Computed values

Crystal & Symmetry & System & experiment & Functional & Calculated electronic band gap [eV] \\
\hline
LaScO3 & P-6m2 & - & LaScO3 (Pnma): band gap 6.0 eV (onset of optical conductivity) & hybrid DFT (HSE06) & 2.87 \\
CsH2I & Pmmn & - & - & HISS & 5.84 \\
AlCu$_3$ & I4/mmm & - & - & HISS & 0.00 \\
orthorhombic GeS & Pnma & - & band gap 1.65 eV & hybrid DFT (HSE06) & 1.71 \\
InSbO$_3$ & R-3 & - & - & hybrid DFT (HSE06) & 4.22 \\
GaPtLa & P-6m2 & - & - & DFT (r2SCAN) & 0.00 \\
4H-SnS2 & P63mc & - & band gap 2.22 eV (4-layer polytype, optical absorption) & LDA (VWN) & 1.08 \\
Y$_2$ZnSiN$_4$ & I-42m & - & - & GW (G₀W₀@r2SCAN) & 1.77 \\
Na$_5$TeO$_6$ & C2/m & - & - & DFT (r2SCAN) & 0.00 \\
VMgO$_3$ & Cmcm & - & - & evGW0@r2SCAN & 3.85 \\
Ba$_3$Te & C2/m & - & - & hybrid DFT (HSE06) & 0.00 \\
urea (CH$_4$N$_2$O) & - & at 6 GPa & CH4N2O (P-421m) at ambient pressure: optical gap 6.18 eV (optical data) & HISS & 7.76 \\
Sc$_2$N & I4$_1$/amd & - & - & hybrid DFT (HSE06) & 0.00 \\
IrLa$_3$Si$_2$ & Pnma & - & - & hybrid DFT (HSE06) & 0.00 \\
Rb$_2$GeS$_3$ & C2/m & - & - & r2SCAN+rVV10 & 2.63 \\
CuRhMo$_3$Ti$_3$ & R3 & - & - & DFT (r2SCAN) & 0.00 \\
Bi$_2$PtPd & P-3m1 & - & - & DFT (r2SCAN) & 0.00 \\
K$_4$IO$_6$ & R-3c & - & - & hybrid DFT (HSE06) & 0.76 \\
GaIn$_3$TeSe$_2$S & Pm & - & - & r2SCANh & 1.51 \\
Pd$_3$Ir$_2$Fe$_2$ & R3m & - & - & DFT (PBEsol) & 0.00 \\
Ag$_3$PO$_4$ & P-43m & - & - & HSEsol & 1.28 \\
CoEuCeH$_6$ & F-43m & - & - & hybrid DFT (HSE06) & 0.77 \\
Cu2CdSnTe3S & Cm & - & - & WC & 0.00 \\
HgCuTeI & Pmma & - & - & HSE06+D3 & 2.00 \\